{"formula": "SrTaO3", "sg": "P4/mbm", "xc": "N12", "bulk modulus [GPa]": 187}
{"formula": "tellurium(IV) fluoride", "sg": "C222_1, No. 20", "case": "no spin", "lab value": "TeF4 (P212121): volume 16.07 Å³/atom (diffraction)", "xc": "r²SCAN+rVV10", "volume per atom [Å³ per atom]": 14.6}
{"formula": "Zr2MnGe2", "sg": "C2/m, No. 12", "xc": "DFT-r2SCAN", "worst-axis ρ_0λ [×10⁻¹⁶ Ω m²]": 42.4}
{"formula": "Ni2TaGa", "sg": "P6_3/mmc, No. 194", "xc": "DFT-r2SCAN", "second-order elastic constant C11 [GPa]": 347, "second-order elastic constant C12 [GPa]": 160, "second-order elastic constant C13 [GPa]": 127, "second-order elastic constant C33 [GPa]": 395, "second-order elastic constant C44 [GPa]": 86.8}
{"formula": "TiPt2Zn", "sg": "Pmmn, No. 59", "xc": "DFT-r2SCAN", "volume per atom [Å³ per atom]": 14.7}
{"formula": "Ca2Ir2InSn3", "sg": "Cm, No. 8", "case": "(010) surface, Ca2Ir2InSn3 termination above Ca2Ir2InSn3", "xc": "DFT-r2SCAN", "outward displacement of the outermost Ca atoms relative to the slab centre [angstrom]": -0.01, "outward displacement of the outermost Ir atoms relative to the slab centre [angstrom]": -0.18, "outward displacement of the outermost In atoms relative to the slab centre [angstrom]": 0.10, "outward displacement of the outermost Sn atoms relative to the slab centre [angstrom]": 0.11}
{"formula": "monticellite (calcium magnesium orthosilicate)", "case": "at 300 K", "lab value": "thermal conductivity 3.31 W/(m K) (polycrystal, 98.3% dense, 308 K, steady state on a machined disk)", "xc": "DFT-r2SCAN", "lattice heat conductivity [W/mK]": 6.8, "k_L (no isotope scattering) [W/mK]": 7.0, "lattice thermal conductivity at a grain size of 100 nm [W/mK]": 4.9, "phonon thermal diffusivity [mm²/s]": 2.9, "isochoric volumetric heat capacity [MJ/(m³ K)]": 2.37, "heat-capacity-weighted relative anharmonic linewidth (% of phonon frequency)": 1.5}
{"formula": "Cu4Sn2Te5S", "sg": "Cm, No. 8", "xc": "DFT-r2SCAN", "crystallographic density D_x [g cm⁻³]": 6.094, "mean nearest-neighbour (NN) spacing [angstrom]": 2.535, "a [angstrom]": 21.72, "lattice parameter b [angstrom]": 4.069, "cell length c [angstrom]": 7.390, "β (conventional cell) [degrees]": 104.2}